Calculated properties

formula & symmetry & case & functional & remark & cell volume per atom [Å3/atom] & experimental value \\
\hline
C14H14AgClN4O6 & C2/c, monoclinic & - & r2SCAN+rVV10 & - & 9.4 & - \\
SrPt2ZnMg & I-4m2, tetragonal & - & DFT-PBEsol & - & 20.1 & - \\
Tl4As3Bi & Amm2 & - & DFT-PBEsol & - & 32.7 & - \\
CIN & R3m & - & SevenNet-0+D3(BJ) (machine-learned potential) & - & 25.1 & - \\
Ca3CdNb2O9 & P-3m1, trigonal & - & DFT (r2SCAN) & - & 13.8 & - \\
C16H17IO3 & P-1, triclinic & - & r2SCAN+rVV10 & - & 9.7 & - \\
AgIn2F7 & R-3m, rhombohedral & -0.75% axial strain in the [0001] direction & DFT-PBEsol & - & 13.2 & - \\
tungsten trioxide (WO3) & P6/mmm, hexagonal & - & PET-OMat-S (machine-learned potential) & - & 11.1 & WO3 (P21/c): volume 13.22 Å³/atom (diffraction) \\
CaSc2Ga4 & Immm & - & DFT (r2SCAN) & - & 20.8 & - \\
CaRuC & P4/nmm & - & hybrid DFT (HSE06) & - & 19.1 & - \\
LiEu2AlSi2 & Ibam, orthorhombic & - & DFT (r2SCAN) & - & 22.1 & - \\
Au2HgGeTe4 & I-42m, tetragonal & - & PET-MAD-S 1.6 (machine-learned potential) & - & 31.7 & - \\
Ga2AlN3 & Cmc21, orthorhombic & - & r2SCAN+rVV10 & - & 11.0 & - \\
TiAgCu4 & F-43m, cubic & - & vdW-DF & - & 14.3 & - \\
ordered Sn0.5Ge0.5O2 & P-421m, tetragonal & - & r2SCANh & - & 10.5 & - \\
ZrVO4 & C2/m, monoclinic & - & r2SCAN+U & - & 13.1 & - \\
Ta2VRh9 & P4/mmm, tetragonal & - & DFT (r2SCAN) & - & 14.1 & - \\
BiTa3S6 & P63/mcm, hexagonal & - & DFT (r2SCAN) & - & 20.8 & - \\
Pd3Cu5Au3 & Cm, monoclinic & - & DFT (r2SCAN) & - & 14.2 & - \\
NbPd12In3 & P4/mmm, tetragonal & - & DFT (r2SCAN) & - & 15.8 & - \\
AuCO3 & R-3c, rhombohedral & - & DFT-PBEsol & - & 11.6 & - \\
Mg2Sc6BO & Fm-3m & - & MS0 & - & 20.0 & - \\
SrCa2Se3 & P-3m1, trigonal & - & DFT-PBEsol & doubtful: it relaxed to a cell whose proportions differ from the given one's by over 8% & 26.7 & - \\
AuCu7 & Fm-3m, cubic & - & GFN1-xTB (tight binding) & - & 14.5 & - \\